Crystal	Space group	Theory	Atomic volume [Å^3/atom]	measured
LaCo2B6	Immm	DFT (r2SCAN)	9.2	-
Nb3IrNi2	P4/mmm	DFT (r2SCAN)	14.7	-
monoclinic CoIr3Pt8	C2/m	DFT-PBEsol	14.5	-
ZnInAsS	R3m	hybrid DFT (HSE06)	24.5	-
rhombohedral HfTa2Co9	R-3m	DFT (r2SCAN)	12.7	-
orthorhombic Eu5Sn3S12	Pmc2_1	DFT (r2SCAN)	23.1	volume 22.83 Å³/atom (diffraction)
tetragonal Y2CuAuAl6	P4mm	DFT (r2SCAN)	18.8	-
orthorhombic LiFeF4	Cmmm	DFT-PBEsol	10.9	-
orthorhombic Ag2PdCl5	Cmcm	r2SCAN+rVV10	24.1	-
orthorhombic NiGe	Pnma	DFT (r2SCAN)	13.3	volume 13.40 Å³/atom (diffraction)
Y2Sc2C2N	C2/m	DFT (r2SCAN)	16.4	-
monoclinic KAgCu2Te2	C2/m	r2SCAN+rVV10	24.1	-
rhombohedral ordered Ta1.5Nb1.5Rh	R32	DFT (r2SCAN)	17.0	-
hexagonal Mg3Pd	P6_3/mmc	DFT-PBEsol	19.2	Mg3Pd (P63cm): volume 19.39 Å³/atom (293 K, diffraction)
rhombohedral Ta2ZnC	R-3m	DFT (r2SCAN)	14.2	-
rhombohedral CdAs2PbO6	R3	DFT (r2SCAN)	16.9	-